Calculated properties

Task: estimate the r2SCAN result for GaAlS3 (Cc) (at 300 kelvin).
Answer: lattice thermal conductivity κ_L 8.2 W/(m·K), isotope-pure lattice thermal conductivity (LTC) 8.2 W/(m·K), κ_L at 100 nm grain size 4.1 W/(m·K), phonon thermal diffusivity 5.0 mm²/s, constant-volume volumetric heat capacity ρc_v 1.63 MJ/(m³ K) and mode-heat-capacity-weighted average anharmonic linewidth as a percentage of frequency 0.98

Q: What does r2SCAN+rVV10 give for IrSbS4 (C2/m) (at 300 kelvin)?
A: The lattice thermal conductivity κ_L is 30 W/(m·K), the isotope-pure lattice thermal conductivity (LTC) is 30 W/(m·K), the κ_L at 100 nm grain size is 14 W/(m·K), the phonon thermal diffusivity is 17 mm²/s, the constant-volume volumetric heat capacity ρc_v is 1.76 MJ/(m³ K) and the mode-heat-capacity-weighted average anharmonic linewidth as a percentage of frequency is 0.54.

Q: What does r2SCAN+U give for BiCoSbO6 (P42nm) (at 300 K)?
A: The lattice contribution to the thermal conductivity parallel to a is 14 W/(m·K), the κ_L,b is 14 W/(m·K) and the lattice thermal conductivity along the c axis is 15 W/(m·K).

Q: What does r2SCAN+rVV10 give for aluminum monotelluride (P63/mmc) (at 300 kelvin)?
A: The lattice contribution to the thermal conductivity parallel to a is 24 W/(m·K), the κ_L,b is 24 W/(m·K) and the lattice thermal conductivity along the c axis is 1.8 W/(m·K).

Q: What does r2SCAN+rVV10 give for KNdTe2 (R-3m) (at 300 K)?
A: The lattice thermal conductivity κ_L is 2.9 W/(m·K), the isotope-pure lattice thermal conductivity (LTC) is 3.0 W/(m·K), the κ_L at 100 nm grain size is 2.3 W/(m·K), the phonon thermal diffusivity is 2.6 mm²/s, the constant-volume volumetric heat capacity ρc_v is 1.10 MJ/(m³ K) and the mode-heat-capacity-weighted average anharmonic linewidth as a percentage of frequency is 1.4.

Task: estimate the r2SCAN+rVV10 result for niobium trisulfide-HP (P21/m) (at 300 kelvin) (remark: metallic, and in good metals electrons carry most of the heat; the lattice part leaves out scattering by electrons, so may be too high).
Answer: lattice contribution to the thermal conductivity parallel to a 1.8 W/(m·K), κ_L,b 18 W/(m·K) and lattice thermal conductivity along the c axis 3.2 W/(m·K)

Q: What does r2SCAN+rVV10 give for ordered Cd0.5Zn0.5Te (P3m1) (at 300 kelvin)?
A: The lattice contribution to the thermal conductivity parallel to a is 5.0 W/(m·K), the κ_L,b is 5.0 W/(m·K) and the lattice thermal conductivity along the c axis is 4.6 W/(m·K).
Experimentally, Cd0.5Zn0.5Te (alloy, F-43m) has a thermal conductivity of 2.473 W/(m K) (295 K, photopyroelectric diffusivity and effusivity).

Q: What does r2SCAN+rVV10 give for Ba2GeSe2S2 (P21/m) (at 600 kelvin)?
A: The lattice contribution to the thermal conductivity parallel to a is 0.60 W/(m·K), the κ_L,b is 0.73 W/(m·K) and the lattice thermal conductivity along the c axis is 0.71 W/(m·K).

Task: estimate the r2SCAN result for KNaZnO2 (C2/c) (at 300 K).
Answer: lattice thermal conductivity κ_L 1.6 W/(m·K), isotope-pure lattice thermal conductivity (LTC) 1.6 W/(m·K), κ_L at 100 nm grain size 1.5 W/(m·K), phonon thermal diffusivity 0.67 mm²/s, constant-volume volumetric heat capacity ρc_v 2.41 MJ/(m³ K) and mode-heat-capacity-weighted average anharmonic linewidth as a percentage of frequency 6.2

Task: estimate the r2SCAN+U result for VP2O7 (C2/c) (at 600 K).
Answer: lattice thermal conductivity κ_L 3.9 W/(m·K), isotope-pure lattice thermal conductivity (LTC) 3.9 W/(m·K), κ_L at 100 nm grain size 3.2 W/(m·K), phonon thermal diffusivity 1.4 mm²/s, constant-volume volumetric heat capacity ρc_v 2.89 MJ/(m³ K) and mode-heat-capacity-weighted average anharmonic linewidth as a percentage of frequency 2.7

Task: estimate the r2SCAN result for NiAuF (Pmn21) (at 300 kelvin) (remark: metallic, and in good metals electrons carry most of the heat; the lattice part leaves out scattering by electrons, so may be too high).
Answer: lattice contribution to the thermal conductivity parallel to a 2.9 W/(m·K), κ_L,b 1.5 W/(m·K) and lattice thermal conductivity along the c axis 1.6 W/(m·K)

Task: estimate the r2SCAN result for TiAuIn (F-43m) (at 600 K).
Answer: lattice thermal conductivity κ_L 6.1 W/(m·K), isotope-pure lattice thermal conductivity (LTC) 6.1 W/(m·K), κ_L at 100 nm grain size 3.3 W/(m·K), phonon thermal diffusivity 3.1 mm²/s, constant-volume volumetric heat capacity ρc_v 1.97 MJ/(m³ K) and mode-heat-capacity-weighted average anharmonic linewidth as a percentage of frequency 1.8